First-principles data

When titanium tantalum nitride (Ti7TaN8) (Fm-3m, no. 225) is calculated with PBEsol + SOC, the electron-phonon coupling strength is 0.81, the proportion of the total e-ph coupling strength λ carried by the three lowest-lying branches is 8 %, the superconducting transition temperature is 13 K, the superconducting Tc from anisotropic theory is 14 K, the Tc (McMillan) is 14 K and the superconducting transition temperature from the Allen–Dynes formula is 15 K.
We ran r2SCAN+rVV10 on prilocaine (P-1, no. 2) and found that its mean C Bader volume is 8.7 Å³, its mean H Bader volume is 6.1 Å³, its mean O Bader volume is 17.6 Å³ and its mean N Bader volume is 11.3 Å³.
We ran DFT-r2SCAN on Ca2Pt4GeSb3 (P-4m2) and found that its absorptive part of the interband relative permittivity at 3 eV is 8.2 and its absorptive part of the interband relative permittivity at 5 eV is 7.5.
We ran DFT-r2SCAN on potassium lutetium niobium oxide (KLu2NbO6) (R3, no. 146) and found that its lowest optical-branch frequency at the BZ center (negative for an imaginary mode) is 100.2 cm^-1, its orientationally averaged electronic relative permittivity εr,∞ is 3.933, its long-wavelength index of refraction (isotropic average) is 1.983 and its birefringence (ne − no) is -0.054.
When hafnium zirconium platinum selenide (HfZr2Pt2Se10) (C2/m, no. 12) is calculated with rev-vdW-DF2, the excess enthalpy over a mechanical mixture of C2/m Hf3Pt2Se10 and C2/m Zr3Pt2Se10 is -0.081 meV atom⁻¹.
When Li3Fe(CO3)(PO4) (P2_1/m, no. 11) is calculated with r2SCAN+U, the effective hole mass parallel to a is 3.1 m0.
We ran PBE0 on Ta3N5 (Cmcm) and found that its a is 3.867 Å, its b-axis lattice constant is 10.246 Å and its c is 10.277 Å. As measured, Ta3N5 (Cmcm) has a = 3.893, b = 10.264, c = 10.264 Å (diffraction, on the paper's own axes).
When the Ca-Pd compound Ca2Pd (I4/mcm, no. 140) is calculated with DFT-r2SCAN, the absorptive part of the interband relative permittivity at 0.5 eV is 71, the absorptive part of the interband relative permittivity at 0.75 eV is 45, the absorptive part of the interband relative permittivity at 1 eV is 40, the absorptive part of the interband relative permittivity at 1.25 eV is 22, the absorptive part of the interband relative permittivity at 1.5 eV is 12 and the absorptive part of the interband relative permittivity at 2 eV is 4.8.
When thallium titanium oxide (Tl2Ti2O5) (C2/m, no. 12) is calculated with r2SCAN+rVV10, the mean atomic volume is 16 Å³/atom.
When the Mg-Ni-Rh-In compound Mg3NiRh2In3 (P-62m, no. 189) is calculated with DFT-r2SCAN, the bulk modulus B0 is 99 GPa.
We ran DFT-r2SCAN on Ho3Cu4Si4 (Immm) and found that its ε′(633 nm) is 6.1 and its dielectric loss factor ε″ at 633 nm wavelength is 20.
We ran r2SCAN + SOC on Ir4Si5 (P21/m) (remark: The undoped crystal's own electrons and holes change the coefficient by 10 μV/K or more up to 10²¹ per cm³ at 300 K, up to 10²¹ at 600 K and up to 10²¹ at 900 K, and the second set's often at heavier doping and lower temperature too. Those values, of which some even have their sign reversed, hang on the overlap, and on giving electrons and holes the same relaxation time. HSE06 gives these bands no gap) and found that its undoped Seebeck coefficient along the best-conducting direction at room temperature is 0 uV/K, its undoped Seebeck coefficient along the best-conducting direction at 600 K is 0 uV/K, its undoped Seebeck coefficient along the best-conducting direction at 900 K is 0 uV/K, its zero-doping Seebeck coefficient at room temperature in the second most conductive principal direction is -3 uV/K, its zero-doping Seebeck coefficient at 600 K in the second most conductive principal direction is -6 uV/K and its zero-doping Seebeck coefficient at 900 K in the second most conductive principal direction is -10 uV/K.
We ran r2SCAN+rVV10 on SbTeSe (C2/m) (at 300 K) and found that its κL along a is 0.83 W m⁻¹ K⁻¹, its b-axis lattice thermal conductivity is 1.9 W m⁻¹ K⁻¹ and its phonon thermal conductivity parallel to c is 0.81 W m⁻¹ K⁻¹.
We ran DFT-PBEsol on Gd6As2P3Te (C2/m, no. 12) and found that its N(E) within ~0.4 eV of EF is 0.621 states/eV per atom, its spin polarization around the Fermi energy is -64.55 %, its G_VRH is 52.56 GPa, its VRH Young's modulus is 129.4 GPa, its maximum atom-resolved spin moment is 6.965 μ_B and its ν_VRH is 0.231.
We ran r2SCAN + SOC on n-type conduction in silver vanadium oxide (AgV3O8) (P2_1/m, no. 11) (remark: The undoped crystal's own electrons and holes change the coefficient by 10 μV/K or more up to 10¹⁸ per cm³ at 600 K and up to 10¹⁹ at 900 K, and the second set's often at heavier doping and lower temperature too. Those values hang on the gap, and on giving electrons and holes the same relaxation time. r2SCAN usually makes a gap too narrow. HSE06 gives these bands a gap of 2.04 eV) and found that its (PF/τ)_max (300 K) is 12 ×10¹⁰ W/(m K² s), its (PF/τ)_max (600 K) is 19 ×10¹⁰ W/(m K² s) and its (PF/τ)_max (900 K) is 23 ×10¹⁰ W/(m K² s).
When cesium rubidium rhenium oxide (CsRb2ReO4) (I-4, no. 82) is calculated with DFT-PBEsol, the C13 is 22.62 GPa, the C33 is 25.09 GPa, the C44 is 12.25 GPa, the ν_VRH is 0.320, the longitudinal acoustic velocity (polycrystalline average) is 2.908 km/s and the polycrystalline shear wave velocity is 1.496 km/s.
We ran DFT-PBEsol on CuGa3As2Te2 (P-4m2) (+0.5% biaxial strain in the (110) plane) and found that its lowest optical-branch frequency at the BZ center (negative for an imaginary mode) is 48.03 cm^-1.
When hafnium beryllium silicide (HfBeSi) (Pmmm, no. 47) is calculated with optB86b-vdW, the magnetization M is 0.0 μB/atom.
When strontium manganese iridium germanide (Sr2MnIr3Ge4) (P-4m2, no. 115) is calculated with DFT-r2SCAN, the n(Ge 4p) per atom summed over filled states is 3.0 and the occupied Ge 4p band center relative to the Fermi level is -3.53 eV.
When potassium manganese phosphide (KMnP) (P4/nmm, no. 129) is calculated with r2SCAN shifted to the HSE06 gap, the calculated energy difference ΔE (absorption onset minus band gap) is 0.03 eV, the E_onset (direct absorption, α = 10/μm) is 2.49 eV, the direct absorption coefficient at 589 nm is 1.9 per μm and the photovoltaic efficiency limit of a 0.5 μm film from direct optical transitions is 20.7 %.
When the Ca-Ir-In-Sn compound CaIrInSn (C2/m, no. 12) is calculated with DFT-r2SCAN, the ρλ figure of merit along the worst transport axis is 27.0 ×10⁻¹⁶ Ω m².
When Y4NiPd3 (Pmm2) is calculated with DFT-r2SCAN, the ratio of absorption cross-section to particle volume for a small sphere suspended in water at wavelengths of 400 to 700 nm is 21 μm²/μm³ and the ratio of absorption cross-section to particle volume for a small sphere suspended in water at wavelengths of 700 to 1350 nm is 6.6 μm²/μm³.
When the Y-Ag compound Y2Ag (Pnma, no. 62) is calculated with DFT-r2SCAN, the electronic density of states at the Fermi level N(EF) is 0.89 per eV per atom.
When cerium copper selenide (CeCuSe2) (P2_1/c, no. 14) is calculated with DFT-r2SCAN, the bulk modulus B0 is 64 GPa.
We ran DFT-r2SCAN on Mg2GeO4 (Fddd) and found that its E above hull is 127 meV atom⁻¹, its E_coh is 5.11 eV per atom and its ρ_calc is 3.96 g/cm3. As measured, Mg2GeO4 (orthorhombic, Pnma) has a density of 4.02 g/cm³.
We ran DFT-r2SCAN on Mg3B5C (P-6m2, no. 187) and found that its magnetization M is 0.0 μB/atom.
We ran r2SCAN+rVV10 on Na2CeN2 (P-3m1) and found that its E above hull is 62 meV atom⁻¹, its E_coh is 4.02 eV per atom and its ρ_calc is 4.78 g/cm3.
When Ge at the La position complexed with an O self-interstitial in hexagonal lanthanum oxide is calculated with DFT-HSE06 (remark: the host may rearrange around Ge_La–O_i(-3)), the binding energy of the complex (Ge_La^{-} + O_i^{2-} ⇌ (Ge_La–O_i)^{3-}, isolated defects minus complex) is 0.59 eV.
We ran DFT-r2SCAN on cobalt bismuth chromium oxide (CoBi2CrO6) (P-1, no. 2) and found that its maximum atom-resolved spin moment is 2.970 μ_B.
When Cs2MoBr2F4 (I4/mmm, no. 139) is calculated with DFT-HSE06, the calculated Eg is 2.5 eV.
When palladium tin arsenide (Pd2SnAs) (P2_1/c, no. 14) is calculated with DFT-r2SCAN, the ρλ figure of merit along the worst transport axis is 17.8 ×10⁻¹⁶ Ω m².
When SrCuAs2 (Cmcm) is calculated with DFT-r2SCAN, the ε′(633 nm) is 1.1 and the dielectric loss factor ε″ at 633 nm wavelength is 6.8.